Computed values

[PBEsol+DMFT at 600 K with a fixed double counting, paramagnetic] LiFeAs (P-62m), double counting: fixed, kelvin: 600: DMFT bandgap Eg in the PM phase = 0.0 eV, correlation-induced mass enhancement calculated with DMFT = 4.9, DMFT Sommerfeld coefficient per mole of formula units = 60.3 mJ/(mol K²), largest PM-state long-lived site magnetic moment along one axis calculated with DMFT = 2.1 Bohr magnetons, largest single-axis instantaneous local moment from dynamical mean-field theory = 2.47 Bohr magnetons; vs observed: LiFeAs (P4/nmm): Sommerfeld coefficient = 9.99 mJ/(mol K²) (above the critical temperature, by relaxation calorimetry, on a single crystal)
[DFT-PBEsol] PbSb2O6-type calcium metaantimonate (CaSb2O6) (P-31m): minimum optical phonon frequency ω_min at the Γ point (imaginary modes negative) = 136.6 cm^-1, average linear CTE at 300 K = 7.145 ppm/°C, mode-averaged Grüneisen parameter at T = 300 K = 0.868, constant-pressure heat capacity at 300 K = 167.76 J/(mol K), standard entropy at 298.15 K = 165.06 J/(mol K)
[PET-OMAD-S (machine-learned potential)] Cs2AgInCl6 double perovskite (Fm-3m): minimum optical phonon frequency ω_min at the Γ point (imaginary modes negative) = 37.65 cm^-1, average linear CTE at 300 K = 28.02 ppm/°C, mode-averaged Grüneisen parameter at T = 300 K = 1.858, constant-pressure heat capacity at 300 K = 253.2 J/(mol K), standard entropy at 298.15 K = 466.0 J/(mol K)
[DFT-PBEsol] D019 trititanium aluminide (Ti3Al), under 1.5 GPa pressure (remark: doubtful: the result may have an error that comes from the set-up or the analysis): average linear CTE at 300 K = 7.411 ppm/°C, basal-plane linear expansion coefficient α⊥ at 300 K = 7.318 ppm/°C, CTE ∥ c at 300 K = 7.598 ppm/°C, mode-averaged Grüneisen parameter at T = 300 K = 1.214, constant-pressure heat capacity at 300 K = 90.12 J/(mol K), standard entropy at 298.15 K = 98.12 J/(mol K); vs observed: Ti3Al (D0_19, P63/mmc) at ambient pressure: linear thermal expansion coefficient = 12 10⁻⁶/K; Ti3Al (P63/mmc) at ambient pressure: linear thermal expansion coefficient = 12 10⁻⁶/K (296 to 1273 K)
[DFT-PBEsol] wurtzite ZnTe (P63mc): average linear CTE at 300 K = 7.958 ppm/°C, basal-plane linear expansion coefficient α⊥ at 300 K = 7.872 ppm/°C, CTE ∥ c at 300 K = 8.129 ppm/°C, mode-averaged Grüneisen parameter at T = 300 K = 0.838, constant-pressure heat capacity at 300 K = 48.36 J/(mol K), standard entropy at 298.15 K = 82.26 J/(mol K); vs observed: ZnTe (F-43m): linear thermal expansion coefficient = 8.2 10⁻⁶/K (300 K), heat capacity = 11.876 cal/(mol K) (298 K), standard entropy = 79.496 J/(mol K); ZnTe (cubic, F-43m): linear thermal expansion coefficient = 8.4 10⁻⁶/K (single crystal); ZnTe (zincblende, F-43m): Grüneisen parameter = 0.07 (low-temperature limit, from thermal expansion)
[PET-MAD, harmonic (on a structure that the potential relaxed and DFT didn't)] CsKAs2O6 (P21): upper-to-lower edge frequency ratio of the lowest phonon band gap (machine-learning potential, 1 if no gap) = 1.07, ZPE (MLIP) = 62.8 meV atom⁻¹, vibrational contribution to the entropy at T = 298 K (ML potential) = 275 J/(mol K), harmonic heat capacity at 298 K by a learned potential = 193 J/(mol K)
[DFT-PBEsol] hafnium(IV) silicate (HfSiO4) (I41/amd): minimum optical phonon frequency ω_min at the Γ point (imaginary modes negative) = 134.8 cm^-1, average linear CTE at 300 K = 2.808 ppm/°C, mode-averaged Grüneisen parameter at T = 300 K = 0.743, constant-pressure heat capacity at 300 K = 101.16 J/(mol K), standard entropy at 298.15 K = 91.56 J/(mol K); vs observed: linear thermal expansion coefficient = 2.77 10⁻⁶/K (polycrystal, 298 K, high-temperature XRD)
[PBEsol, quasi-harmonic to first order, at constant pressure] SrRu2P2 (I4/mmm): isobaric heat capacity Cp at 300 K (PBEsol) = 113.0 J/(mol K)
[PBEsol, harmonic] half-Heusler TaRuSb, element: Sb: top-to-bottom frequency ratio of the lowest-lying gap in the PBEsol phonon spectrum (1 when there is no gap) = 1.04, ZPE (PBEsol) = 31.7 meV atom⁻¹, S_vib (298 K, PBEsol) = 96.9 J/(mol K), PBEsol antimony phonon band center = 165 cm^-1, PBEsol ⟨F⟩ of Sb = 214 N/m, one-dimensional root mean square displacement of antimony atoms at 0 K (PBEsol) = 0.0311 Å
[a learned potential, harmonic, at constant volume, on a structure that the potential relaxed and DFT didn't] Li4AgI5 (I-4): harmonic heat capacity at 298 K by a learned potential = 233 J/(mol K)
[DFT-PBEsol] zinc blende gallium monophosphide (GaP) (F-43m), under 8 GPa pressure: average linear CTE at 300 K = 2.257 ppm/°C, constant-pressure heat capacity at 300 K = 42.54 J/(mol K), standard entropy at 298.15 K = 50.64 J/(mol K); vs observed: GaP (F-43m) at ambient pressure: heat capacity = 43.2 J/(mol K) (300 K); GaP (sphalerite, F-43m) at ambient pressure: standard entropy = 12.9 cal/(mol K) (298 K, from cell with black phosphorus, emf); GaP (zincblende, F-43m): linear thermal expansion coefficient = 5.3 10⁻⁶/K (single crystal, 300 K, n-type, 1-8e16 cm-3)
[DFT-PBEsol] LaAgPb2 (P4/nmm): minimum optical phonon frequency ω_min at the Γ point (imaginary modes negative) = 31.89 cm^-1, average linear CTE at 300 K = 19.11 ppm/°C, mode-averaged Grüneisen parameter at T = 300 K = 2.165, constant-pressure heat capacity at 300 K = 103.72 J/(mol K), standard entropy at 298.15 K = 211.20 J/(mol K)
[r²SCAN, harmonic] LaSbBr6 (P3): first phonon band gap edge ratio from r2SCAN (upper/lower, 1 when there is no gap) = 1.14, zero-point energy (r2SCAN) = 18.7 meV atom⁻¹, vibrational entropy S_vib at 298 K (r2SCAN) = 384.8 J/(mol K)
[DFT-PBEsol] SrLiP (P63/mmc): standard entropy at 298.15 K = 87.51 J/(mol K)
[DFT-PBEsol] potassium lanthanum sulfide (KLaS2) (R-3m): minimum optical phonon frequency ω_min at the Γ point (imaginary modes negative) = 94.92 cm^-1, average linear CTE at 300 K = 15.76 ppm/°C, mode-averaged Grüneisen parameter at T = 300 K = 1.343, constant-pressure heat capacity at 300 K = 96.56 J/(mol K), standard entropy at 298.15 K = 140.48 J/(mol K)
[PBEsol+DMFT at 600 K with a fixed double counting] HfV2 (I41/amd), double counting: fixed, kelvin: 600: percentage of magnetic-ion-derived states at the poorer edge of the DMFT gap Eg, reported as 0 if Eg is zero or set by a wide band = 0.0 %, electronic heat capacity coefficient by DMFT = 21.3 mJ/(mol K²); vs observed: HfV2 (Laves phase, Fd-3m): Sommerfeld coefficient = 65.1 mJ/(mol K²)
[DFT-PBEsol] SrAs (P-62m): minimum optical phonon frequency ω_min at the Γ point (imaginary modes negative) = 87.51 cm^-1, average linear CTE at 300 K = 13.06 ppm/°C, mode-averaged Grüneisen parameter at T = 300 K = 1.270, constant-pressure heat capacity at 300 K = 49.16 J/(mol K), standard entropy at 298.15 K = 80.56 J/(mol K)
[a learned potential, harmonic, at constant volume, on a structure that the potential relaxed and DFT didn't] Li2CdAl2Te5 (C2): harmonic heat capacity at 298 K by a learned potential = 228 J/(mol K)
[DFT-PBEsol] CaCd2P2 (C2/m): average linear CTE at 300 K = 13.93 ppm/°C, mode-averaged Grüneisen parameter at T = 300 K = 1.471, constant-pressure heat capacity at 300 K = 119.00 J/(mol K), standard entropy at 298.15 K = 173.45 J/(mol K)
[a learned potential, quasi-harmonic to first order, at constant pressure, on a structure that the potential relaxed and DFT didn't] tetragonal lanthanum orthovanadate (LaVO4) (I41/amd): heat capacity at constant pressure at 300 K by a learned potential = 112.8 J/(mol K)
[DFT-PBEsol] AlB2-type tantalum diboride (TaB2) (P6/mmm), under 6 GPa pressure: minimum optical phonon frequency ω_min at the Γ point (imaginary modes negative) = 427.6 cm^-1, average linear CTE at 300 K = 5.509 ppm/°C, basal-plane linear expansion coefficient α⊥ at 300 K = 3.015 ppm/°C, CTE ∥ c at 300 K = 10.50 ppm/°C, mode-averaged Grüneisen parameter at T = 300 K = 1.857, constant-pressure heat capacity at 300 K = 49.50 J/(mol K); vs observed: TaB2 (P6/mmm) at ambient pressure: linear thermal expansion coefficient = 8.2 10⁻⁶/K, linear thermal expansion coefficient = 5.85 10⁻⁶/K (polycrystal, in the basal plane, 298 to 1023 K, high-temperature X-ray diffraction), linear thermal expansion coefficient = 7.14 10⁻⁶/K (polycrystal, along c, 298 to 1023 K, high-temperature X-ray diffraction), heat capacity = 48.12 J/(mol K) (298.15 K)
[PET-OMAD-S (machine-learned potential)] B1 lead monotelluride (PbTe): average linear CTE at 300 K = 24.94 ppm/°C, mode-averaged Grüneisen parameter at T = 300 K = 2.481, constant-pressure heat capacity at 300 K = 52.14 J/(mol K), standard entropy at 298.15 K = 111.06 J/(mol K); vs observed: linear thermal expansion coefficient = 19.8 10⁻⁶/K (298 K), Grüneisen parameter = 2 (approximate value), heat capacity = 50.5 J/(mol K) (298 K), standard entropy = 110 J/(mol K) (298 K)
[PBEsol, harmonic] dicobalt silicate (Co2SiO4) (I-42d): top-to-bottom frequency ratio of the lowest-lying gap in the PBEsol phonon spectrum (1 when there is no gap) = 1.16, ZPE (PBEsol) = 74.8 meV atom⁻¹, S_vib (298 K, PBEsol) = 135.1 J/(mol K), constant-volume heat capacity at 298 K (PBEsol, harmonic approximation) = 125.3 J/(mol K); vs observed: Co2SiO4 (olivine, Pnma): standard entropy = 142.6 J/(mol K) (single crystal, 298.15 K, integration of adiabatic calorimetry heat capacity), heat capacity = 134 J/(mol K) (298 K)
[DFT-PBEsol] SrAgP (P63/mmc): minimum optical phonon frequency ω_min at the Γ point (imaginary modes negative) = 79.14 cm^-1, average linear CTE at 300 K = 14.52 ppm/°C, basal-plane linear expansion coefficient α⊥ at 300 K = 12.48 ppm/°C, CTE ∥ c at 300 K = 18.60 ppm/°C, mode-averaged Grüneisen parameter at T = 300 K = 1.503, constant-pressure heat capacity at 300 K = 72.54 J/(mol K)